| formula | space group | case | theory | remark | result | experimental value |
|---|---|---|---|---|---|---|
| Ag2CrO4 | Fd-3m | - | DFT (r2SCAN) | - | E_above_hull 0.0 meV/atom; cohesive energy (E_coh) 4.11 eV atom⁻¹; ρ 6.06 g cm⁻³ | Ag2CrO4 (orthorhombic, Pnma): density 5.625 g/cm³ |
| monoclinic Ag₂HgSnTe₂S₂ | C2, monoclinic | - | r²SCAN+rVV10 | - | elastic stiffness C11 61.8 GPa; elastic stiffness C12 39.1 GPa; elastic stiffness C13 32.2 GPa; elastic stiffness C22 51.2 GPa; elastic stiffness C23 38.2 GPa; elastic stiffness C33 58.0 GPa | - |
| Ti contact to CdS(10-10) | - | - | r²SCAN with HSE06 band edges | this method failed a lab check: a barrier's change between two contacts on one III–V crystal; this method failed a lab check: a barrier's change between two nitrides or other such compounds on Si or Ge | ΦBn 0.08 eV; ΦBp 2.08 eV | Ti on CdS: Schottky barrier for electrons 0.84 eV (n-type) |
| tetragonal Ga₂AsBi | I-42d, tetragonal | - | MACE-MPA-0 (machine-learned potential) | - | elastic modulus C44 30.14 GPa; Voigt-Reuss-Hill Poisson ratio ν_VRH 0.293; longitudinal wave velocity of the polycrystalline aggregate 3.511 km/s; speed of sound (shear waves, polycrystal) 1.900 km/s; Debye temperature (elastic) 207.7 K | - |
| orthorhombic Ta₆Mo₅Cr | Immm, orthorhombic | - | DFT (r2SCAN) | - | mean Ta Bader volume 15.8 Å³; mean Mo Bader volume 17.9 Å³; mean Cr Bader volume 13.9 Å³ | - |
| cubic Sc₁₁Ir₄ | Fm-3m, cubic | - | DFT (r2SCAN) | - | R(450 nm) 46 %; R(550 nm) 46 %; R(633 nm) 46 %; R(650 nm) 46 % | - |
| monoclinic nitrogen dioxide | - | under 2 GPa pressure | rVV10 | without LO-TO splitting | highest phonon wavenumber at q = 0 (without LO–TO splitting) 1687 cm^-1 | NO2 (Im-3) at ambient pressure: highest zone-centre phonon 1724 cm⁻¹ (Raman) |
| triclinic RbSbBrF₃ | P-1, triclinic | native Br interstitial | r²SCAN with HSE06 band edges | - | luminescence band width at room temperature for capture of an electron by the defect with charge 0 0.61 eV | - |
| CrB contact to AlGaN₂(0001) | - | - | DFT (r2SCAN) | - | interfacial energy 2.70 J/m^2 | - |
| monoclinic ordered Zr₀.₅Ti₀.₅Te₂ | P2/m, monoclinic | - | r²SCAN+rVV10 | - | imaginary dielectric function ε2 (interband only) at 0.5 eV 5.5; imaginary dielectric function ε2 (interband only) at 0.75 eV 17; imaginary dielectric function ε2 (interband only) at 1 eV 23; imaginary dielectric function ε2 (interband only) at 1.25 eV 24; imaginary dielectric function ε2 (interband only) at 1.5 eV 18; imaginary dielectric function ε2 (interband only) at 2 eV 6.9 | - |
| monoclinic V₂FePd₈ | C2/m, monoclinic | - | r²SCAN + spin-orbit coupling | - | magnetic anisotropy energy density 0.28 MJ/m³; magneto-crystalline anisotropy energy E_MCA 0.092 meV per magnetic atom | - |
| orthorhombic Nb₁₂PtGa₃ | Pmmm, orthorhombic | - | DFT (r2SCAN) | - | D(EF) with spin-orbit interaction 1.12 per eV per atom | - |
| monoclinic RbAgZrSe₃ | P2₁/m, monoclinic | - | r²SCAN+rVV10 shifted to the HSE06 gap | - | refractive index in the long-wavelength limit 2.66; high-frequency dielectric constant 7.10; n at 589 nm 3.17; Δn (long-wavelength limit) 0.287; 589 nm birefringence 0.741; direct optical absorption onset E_onset at 1 μm⁻¹ 1.61 eV | - |
| BaSr4Te5 | I4/mmm | - | r²SCAN+rVV10 | - | u_rms of Ba along c at 298 K 0.114 Å; √⟨u_⊥c²⟩ of Ba at 298 K 0.103 Å; u_rms of Sr along c at 298 K 0.110 Å; √⟨u_⊥c²⟩ of Sr at 298 K 0.115 Å; u_rms of Te along c at 298 K 0.109 Å; √⟨u_⊥c²⟩ of Te at 298 K 0.109 Å | - |
| Na2Ca3B5O8(SO4)2(OH)2Cl | C2/c | Li on Ca's site, site 4e at 0 0.39 0.25 | r²SCAN with HSE06 band edges | further charges may be stable | E(1−/0) - E_VBM 1.95 eV; E_CBM - E(1−/0) 5.56 eV | - |
| InGa2N3 | Imm2 | - | SCAN0 | - | calculated minimum direct band gap 2.748 eV | - |
| hexagonal Mg₁₄MnBi | P-6m2, hexagonal | neutral antisite Mn on the Mg sublattice (next to 10 Mg and 2 Mn), supercell of 32 atoms | HSE03 | - | DOS near EF (about ±0.4 eV) 0.410 states/eV per atom; spin polarization P close to the Fermi level -10.59 %; maximum site-projected spin moment 4.595 μB | - |
| monoclinic lithium phosphate monobasic (LiH₂PO₄) | C2, monoclinic | - | r²SCAN+D4 | - | ρ 2.27 g cm⁻³; formation energy with respect to competing phases 24 meV/atom | LiH2PO4 (Pna21): density 2.03 g/cm³ |
| monoclinic RbTmGeTe₃ | P2₁/m, monoclinic | - | r²SCAN+rVV10 | - | hole effective mass along b 0.53 m_0; hole effective mass along [101] 0.93 m_0; effective mass of holes at an angle of 14° to [10−1] 40 m_0 | - |
| AgAsS2 | C2/c | - | DFT (r2SCAN) | - | band-gap shift per unit pressure -97.3 meV/GPa; calculated band-gap deformation potential dE_g/d ln V 4.21 eV; calculated logarithmic volume derivative of the minimum direct bandgap 4.95 eV; bulk modulus 43.3 GPa | - |
| ZnNi9O10 | P-1 | at 600 K | r²SCAN+U | - | 100 × F_cubic/F_harmonic at classical thermal displacements 24; percentage of the inverse lifetime of heat-carrying phonons due to four-phonon collisions 12 | - |
| trigonal ordered Mg₀.₃₇₅Zn₀.₆₂₅S₀.₈₇₅Se₀.₁₂₅ | P3m1, trigonal | - | DFT (PBEsol) | - | static dielectric constant κ 8.3 | - |
| rhombohedral MgInAsSe | R3m, rhombohedral | - | hybrid DFT (HSE06) | - | calculated minimum direct band gap 1.317 eV | - |
| In2GaF6 | C2/m | - | DFT (r2SCAN) | - | In 5s orbital occupancy per atom 1.1; band center ε_5s − EF of occupied In states -4.38 eV; In 5p orbital occupancy per atom 0.9; band center ε_5p − EF of occupied In states -4.40 eV; Ga 4s orbital occupancy per atom 0.4; band center ε_4s − EF of occupied Ga states -9.18 eV | - |